DFT results

BaMg3C4O12 (R32), at a temperature of 600 K
functional: r2SCAN meta-GGA
wavenumber below which vibrational modes carry 50% of the heat current: 79 cm^-1
wavenumber below which vibrational modes carry 90% of the heat current: 284 cm^-1

CuPt7 (Fm-3m), (001) plane strained biaxially by +2%
functional: DFT (PBEsol)
average volume per atom: 14.8 Å^3/atom
experimental value: unstrained CuPt7 (Fm-3m): volume = 14.77 Å³/atom (diffraction)

Ca2Pt3AuZn4 (P-4m2)
functional: r2SCAN meta-GGA
stiffness coefficient c11: 125 GPa
stiffness coefficient c12: 78.8 GPa
stiffness coefficient c13: 99.2 GPa
stiffness coefficient c33: 154 GPa
stiffness coefficient c44: 28.6 GPa
stiffness coefficient c66: 32.8 GPa

C6H7Br2N (P21/c)
functional: r2SCAN+rVV10
Bader partial charge averaged over C sites: 0.16 e
Bader partial charge averaged over H sites: 0.19 e
Bader partial charge averaged over N sites: -1.37 e
Bader partial charge averaged over Br sites: -0.44 e

skutterudite IrP3, (100) facet, terminated by half a plane of P over P and Ir, from the bulk band edges
functional: HSE06 hybrid DFT
E_vac − E_CBM: 4.13 eV

Cu(111)–Ta-ended TaN(10−12) (tungsten carbide structure) interface
functional: r2SCAN+rVV10
interfacial work of separation: 3.70 J m⁻²
adhesion energy Wad (capped at twice the metal's surface energy): 3.70 J m⁻²
wetting angle θ: 3.54 deg
vertical distance across the interface: 1.89 Å

Cs2B6H6 (Fm-3m)
functional: r2SCAN meta-GGA
linear pressure coefficient of Eg: -94.9 meV/GPa
theoretical hydrostatic deformation potential of the gap (dE_g/dlnV): 1.31 eV
theoretical change in the smallest direct energy gap per unit volumetric strain: 0.56 eV
K: 13.8 GPa

PdRhSrSb2 (P4/nmm)
functional: r2SCAN meta-GGA
4d-projected local density of states at the Fermi level per eV per strontium atom: 0.39
4d-projected local density of states at the Fermi level per eV per rhodium atom: 0.94
4d-projected local density of states at the Fermi level per eV per palladium atom: 0.22
5s-projected local density of states at the Fermi level per eV per antimony atom: 0.052
5p-projected local density of states at the Fermi level per eV per antimony atom: 0.45

InAg3F6 (R-3c)
functional: r2SCAN meta-GGA
remark: has imaginary modes
largest imaginary phonon frequency: -18 cm^-1
maximum phonon frequency: 481 cm^-1

Ag2GaGeSe4 (I-4)
functional: r2SCAN+rVV10
absorptive part of the interband relative permittivity at 0.5 eV: 0.00
absorptive part of the interband relative permittivity at 0.75 eV: 0.00
absorptive part of the interband relative permittivity at 1 eV: 0.01
absorptive part of the interband relative permittivity at 1.25 eV: 1.9
absorptive part of the interband relative permittivity at 1.5 eV: 8.1
absorptive part of the interband relative permittivity at 2 eV: 2.7

glassy As0.37Sb0.13Se0.5
functional: r2SCAN with HSE06's shift
remark: a learned potential made the glass; this method failed a lab check: Tauc gap, between like materials
theoretical optical band gap Eg from the Tauc plot: 1.35 eV

antiperovskite Li3OBr (Pm-3m)
functional: r2SCAN meta-GGA
average volume per atom: 12.3 Å^3/atom
experimental value: volume = 13.35 Å³/atom (diffraction)

VCoRuSi (F-43m)
functional: r2SCAN meta-GGA
d(log moment)/d(log volume): 0.32
K: 247 GPa

ordered Mg0.4Hg0.2Zn0.4Te (R3m)
functional: DFT (PBEsol)
remark: doubtful
average high-frequency dielectric constant: 8.545
Tr(κL)/3 at 300 K: 2.044 W/(m·K)
κph(300 K) perpendicular to the c axis: 2.662 W/(m·K)
κL along the c axis at 300 K: 0.810 W/(m·K)
average lattice thermal conductivity of the isotopically pure crystal at 300 K: 2.081 W/(m·K)
orientationally averaged refractive index in the long-wavelength limit: 2.923

FeLu6Sb2 (P-62m)
functional: r2SCAN meta-GGA
saturation magnetisation μ_0M_s: 0.046 T
Fermi-level spin polarization: 58 %

cubic MgO2, boron substitutional on oxygen (B(O)), 3.12% B doping
functional: PBEsol+D3(BJ)
net magnetic moment of the simulation cell (spin only): 0.999 Bohr magnetons
largest on-site spin moment: 0.124 Bohr magnetons

alpha-quartz SiO2 (P3221), F on O's site next to a vacancy of Si
functional: PBE0
ε(+/0) − Ev: 3.04 eV
ε(0/−) − Ev: 4.04 eV
ε(−/2−) − Ev: 5.11 eV

R-3m Ba3As2O8(0001) on P4/nmm BaHfN2(001)
functional: r2SCAN+rVV10
interfacial work of separation: 0.61 J m⁻²
shortest interfacial contact distance: 2.85 Å
potential step due to the interface dipole: -0.53 eV

ZnMg2CaF8 (Cmmm)
functional: HSE06 hybrid DFT
theoretical direct band gap: 8.41 eV
theoretical SOC-corrected band gap: 8.16 eV

R-3 ZnSnF6(11-20) covered by R3c LiNbO3(11-20)
functional: r2SCAN+rVV10
interfacial work of separation: 0.98 J m⁻²
shortest interfacial contact distance: 1.90 Å
potential step due to the interface dipole: -1.34 eV

BaMn2V2O8 (R-3)
functional: r2SCAN+U shifted to the HSE06 gap
refractive index perpendicular to the c axis at 589 nm: 2.20
n (E ∥ c, λ = 589 nm): 2.19

Pt2Cu3Ga (Pmm2)
functional: r2SCAN meta-GGA
principal EFG component Vzz at the Ga site: 7.81 ×10²¹ V/m²
gallium electric field gradient (EFG) asymmetry parameter: 0.09
size of the Ga NMR quadrupolar coupling CQ: 32.3 MHz
position of the highest-frequency peak in the gallium NQR spectrum: 16.2 MHz

SrZr6O2F22 (P63mc), O vacancy, site 2b at 1/3 2/3 0.35
functional: r2SCAN with HSE06 band edges
remark: further charges may be stable; The perfect crystal gains by a distortion that a defect or a carrier set off in another calculation, so it is probably unstable at 0 K, and these numbers are for the undistorted form
ε(2+/0) − Ev: 5.59 eV
Ec − ε(2+/0): 1.19 eV

R3m GeTe(11-20) covered by P63/mmc Tc(0001)
functional: r2SCAN+rVV10
remark: this method failed a lab check: work of separation
interfacial work of separation: 2.56 J m⁻²